{"formula": "MgCN₂", "sg": "C2/m", "xc": "PBEsol", "remark": "doubtful: two programs disagree under PBEsol", "average κL at room temperature [W/(m·K)]": 25.54, "κl,avg (300 K, no isotope scattering) [W/(m·K)]": 26.27}
{"formula": "HfOS", "sg": "P4/nmm", "xc": "PET-OMat-S+D3(BJ) (machine-learned potential)", "average κL at room temperature [W/(m·K)]": 15.81, "κL (⊥ c, 300 K) [W/(m·K)]": 18.61, "c-axis κ_lat at room temperature [W/(m·K)]": 10.23, "κl,avg (300 K, no isotope scattering) [W/(m·K)]": 15.96}
{"formula": "ZnAs", "sg": "Pbca", "case": "pressure: 16 GPa", "experiment": "ZnAs (Pbca) at ambient pressure: thermal conductivity 2 W/(m K) (295 K, total conductivity measured at 2-400 K)", "xc": "PET-OMat-S (machine-learned potential)", "average κL at room temperature [W/(m·K)]": 3.016, "κl,avg (300 K, no isotope scattering) [W/(m·K)]": 3.035}
{"formula": "Ga2AlP3", "sg": "I-4m2", "case": "+0.75% biaxial strain in the (001) plane", "xc": "PET-OMat-S (machine-learned potential)", "average κL at room temperature [W/(m·K)]": 39.70, "κL (⊥ c, 300 K) [W/(m·K)]": 43.69, "κl,avg (300 K, no isotope scattering) [W/(m·K)]": 40.80}
{"formula": "hafnon (HfSiO₄)", "case": "-3% uniaxial deformation along [110]", "experiment": "unstrained HfSiO4 (I41/amd): thermal conductivity 13.3 W/(m K) (polycrystal, 97.6% dense, 303 K, laser flash and hot disk)", "xc": "PET-MAD-S 1.6 (machine-learned potential)", "average κL at room temperature [W/(m·K)]": 21.29, "κL (⊥ c, 300 K) [W/(m·K)]": 19.86, "c-axis κ_lat at room temperature [W/(m·K)]": 24.15, "κl,avg (300 K, no isotope scattering) [W/(m·K)]": 21.47}
{"formula": "In₂Al₂As₃P", "sg": "Amm2", "xc": "PET-OMAD-S (machine-learned potential)", "average κL at room temperature [W/(m·K)]": 14.55, "κl,avg (300 K, no isotope scattering) [W/(m·K)]": 14.57}
{"formula": "chalcopyrite CuGaSe₂", "sg": "I4̄2d", "case": "pressure: 4 GPa", "xc": "PET-OMAD-S (machine-learned potential)", "average κL at room temperature [W/(m·K)]": 7.470, "κL (⊥ c, 300 K) [W/(m·K)]": 7.524, "c-axis κ_lat at room temperature [W/(m·K)]": 7.361, "κl,avg (300 K, no isotope scattering) [W/(m·K)]": 7.579}
{"formula": "SnSi2", "sg": "I41/amd", "xc": "PET-MAD-S 1.6 (machine-learned potential)", "average κL at room temperature [W/(m·K)]": 43.84, "κL (⊥ c, 300 K) [W/(m·K)]": 49.95, "c-axis κ_lat at room temperature [W/(m·K)]": 31.64, "κl,avg (300 K, no isotope scattering) [W/(m·K)]": 50.18}
{"formula": "Cd₃HgS₄", "sg": "P4̄3m", "xc": "PET-OMat-S (machine-learned potential)", "average κL at room temperature [W/(m·K)]": 3.591, "κl,avg (300 K, no isotope scattering) [W/(m·K)]": 3.660}
{"formula": "CdHg₂ZnTe₄", "sg": "R3m", "xc": "PBEsol", "remark": "doubtful", "average κL at room temperature [W/(m·K)]": 1.673, "c-axis κ_lat at room temperature [W/(m·K)]": 1.159, "κl,avg (300 K, no isotope scattering) [W/(m·K)]": 1.686}
{"formula": "wurtzite CdSe", "experiment": "thermal conductivity 0.09 W/(cm K) (wurtzite, 300 K), thermal conductivity 6.2 W/(m K) (hexagonal, point group 6mm, single crystal, in the basal plane, 293 K), thermal conductivity 6.9 W/(m K) (hexagonal, single crystal, along c)", "xc": "r2SCAN", "average κL at room temperature [W/(m·K)]": 8.244, "κL (⊥ c, 300 K) [W/(m·K)]": 8.128, "c-axis κ_lat at room temperature [W/(m·K)]": 8.475, "κl,avg (300 K, no isotope scattering) [W/(m·K)]": 8.463}
{"formula": "Na₂Mg₂SbAs", "sg": "P4/nmm", "case": "2/2 SL", "xc": "r2SCAN", "average κL at room temperature [W/(m·K)]": 1.785, "κL (⊥ c, 300 K) [W/(m·K)]": 2.252, "c-axis κ_lat at room temperature [W/(m·K)]": 0.852, "κl,avg (300 K, no isotope scattering) [W/(m·K)]": 1.843}